Calculated properties

melt-quenched amorphous LuZrTaOx (Lu:Zr:Ta = 48:45:7) | r2SCAN+rVV10 (remark: a learned potential made the glass) | 300 K min. thermal conductivity (Cahill-Pohl) 0.89 W/m-K | high-temperature amorphous limit of thermal conductivity (Cahill–Pohl) 0.98 W/m-K | longitudinal acoustic (LA) sound velocity v_LA 4.85 km s⁻¹ | S-wave velocity 2.55 km s⁻¹
TiRb2PoSe2 in C2/m | r2SCAN+rVV10 | energy above the convex hull 21 meV per atom | cohesion energy 3.65 eV/atom | mass per unit volume 4.36 g cm⁻³ | E_form (SOC) -1.220 eV/atom
ZnVMg14 in P-6m2 | r²SCAN | V-3d N(E_F) per eV per V atom 0.70 | Zn-3d N(E_F) per eV per Zn atom 0.003
HfBaH6 in P2/c | r²SCAN | V/N 11 Å³/atom
Ca2Au4InGa3 in P-4m2 | r²SCAN | calculated band gap 0.0 eV
Ag2SrBaAs2 in P-3m1 | r2SCAN+rVV10 | principal EFG component V_zz at the Ba site -1.97 ×10²¹ V/m² | Ba quadrupolar asymmetry parameter η_Q 0.00 | unsigned quadrupole coupling constant (QCC) of Ba 11.2 MHz | Ba NQR frequency ν_NQR (highest line) 5.62 MHz | principal EFG component V_zz at the Sr site 0.20 ×10²¹ V/m² | Sr quadrupolar asymmetry parameter η_Q 0.00
tin carbide in R3m | HSE | mass per unit volume 6.833 g cm⁻³ | average nearest-neighbor distance ⟨d_NN⟩ 2.176 Å | unit cell dimension a 3.554 Å | unit-cell edge length c 243.9 Å | mean distance between the tin site and the 4 closest atoms 2.177 Å
L11 CuNi in R-3m | optB88-vdW (remark: doubtful) | magnetic moment 0.1 μ_B/atom
Co2Cs2O5 in Cmcm | r²SCAN | mass per unit volume 3.87 g cm⁻³ | energy relative to the most stable decomposition products 83 meV per atom | cohesion energy 4.11 eV/atom
zircon-type lutetium phosphate, temperature: 600 K | r²SCAN | ω at 50% κ_ph accumulation 70 cm^-1 | ω at 90% κ_ph accumulation 176 cm^-1
Co2Na2TeO6 in C2/m | MACE-MPA-0 (machine-learned potential) | compression modulus 73 GPa
ThCs2Cl6 in Fm-3m | HSEsol | calculated band gap 6.5 eV
Ba2Pt6GaAl in R-3m | r²SCAN | V/N 22 Å³/atom
SiGe in P3m1 | B3LYP | calculated band gap 1.7 eV [experimental value: Si0.5Ge0.5 (alloy, amorphous): optical gap = 1.45 eV (film, hydrogenated a-Si,Ge:H, about 50 at.% Ge, glow discharge, Tauc plot)]
Co2GeSi in P2_1, (10-1) surface, non-spin-polarized | r²SCAN | WF 5.0 eV
SnAg3Y2S6 in C2/m | r²SCAN | density of states at the Fermi level with spin-orbit coupling 0.17 per eV per atom
H-phase AlTi2N | PBE0 | shear modulus of a randomly oriented polycrystal 136 GPa | aggregate Young's modulus 324 GPa | isotropic transverse contraction ratio 0.196 | elastic tensor component C11 366 GPa | elastic tensor component C12 78.6 GPa | elastic tensor component C13 97.0 GPa [experimental value: shear modulus = 112 GPa (ultrasonic pulse echo), Young's modulus = 285 GPa (211 MAX phase), Poisson's ratio = 0.18 (MAX phase, hexagonal)]
Zn5CuSr2 in Cmcm | r²SCAN | Zn–Zn nearest-neighbor distance 2.51 Å | NN Cu–Zn separation 2.56 Å | NN Sr–Zn separation 3.19 Å
WSe2 in P-6m2 | r2SCAN+SOC (remark: The undoped crystal's own electrons and holes change the coefficient by 10 μV/K or more up to 10¹⁸ per cm³ at 900 K, and the second set's often at heavier doping and lower temperature too. Those values hang on the gap, and on giving electrons and holes the same relaxation time. r2SCAN usually makes a gap too narrow. HSE06 gives these bands a gap of 1.42 eV) | Seebeck coefficient S (undoped, DOS scattering, 900 K) 163 μV/K
Rb5PtAs2 in P63/mmc | r2SCAN+rVV10 | compression modulus 18 GPa
Ag2GaSnTe4 in Fmm2 | r2SCAN+rVV10 | Te-5p N(E_F) per eV per Te atom 0.28
C2CdN2 in P4_2/mnm | HSE06+D3 | calculated band gap 5.5 eV
BaSr(O2)2 in C2/m, electrons | HSE06+SOC | S at carrier concentration 1e+18 cm⁻³ and T = 900 K -691 μV/K | S at carrier concentration 1e+19 cm⁻³ and T = 900 K -494 μV/K | S at carrier concentration 1e+20 cm⁻³ and T = 900 K -305 μV/K | S at carrier concentration 1e+21 cm⁻³ and T = 900 K -157 μV/K
Al3WTi6 in P2_1/m | r²SCAN | 3d orbital population per Ti atom (occupied states) 2.9 | normalized first moment of the occupied Ti 3d projected density of states about E_F -1.44 eV | 5d orbital population per W atom (occupied states) 5.2 | normalized first moment of the occupied W 5d projected density of states about E_F -1.78 eV | 3p orbital population per Al atom (occupied states) 2.5 | normalized first moment of the occupied Al 3p projected density of states about E_F -2.60 eV
Ga4NP2As in Pmm2 | optB88-vdW (remark: doubtful: it includes the strain energy of another functional's geometry) | formation energy per atom -0.3 eV/atom
FeMn3Ti2 in R-3m | r²SCAN | real relative permittivity (n² − k²) at 633 nm -3.1 | imaginary part of the dielectric function at 633 nm 33
AgMg2Sc2 in I4/mmm | r²SCAN | rms Fermi velocity √⟨v_F²⟩ 0.47 ×10⁶ m/s | Allen–Dynes logarithmically averaged phonon energy 9.2 meV | λ-weighted rms phonon frequency √⟨ω²⟩ 15 meV | λ⟨ω²⟩ 90 meV² | energy below which phonons contribute 50% of the EPC constant λ 7.0 meV | phonon cutoff energy 32 meV
Np3InRb3S8 in R-3m | r2SCAN+rVV10 | unsigned quadrupole coupling constant (QCC) of In 3.38 MHz | In NQR frequency ν_NQR (highest line) 0.563 MHz
Zr2AuS4 in Fd-3m | r²SCAN | single-crystal elastic constant C11 115 GPa | single-crystal elastic constant C12 80.3 GPa | single-crystal elastic constant C44 22.9 GPa
LiMo3O16P3 in P-1, (001) surface, O termination above O | r2SCAN+U | out-of-plane displacement of outer oxygen atoms (positive away from the slab centre) 0.11 Å
eta-Ta2N3 in Pnma, holes | HSE06+SOC | S at carrier concentration 1e+18 cm⁻³ and T = 900 K 16 μV/K | S at carrier concentration 1e+19 cm⁻³ and T = 900 K 16 μV/K | S at carrier concentration 1e+20 cm⁻³ and T = 900 K 16 μV/K | S at carrier concentration 1e+21 cm⁻³ and T = 900 K 13 μV/K
Ir3Ni4Ta2Se in Immm | r2SCAN+rVV10 | exfoliation energy (E_exf) 31.9 meV Å⁻²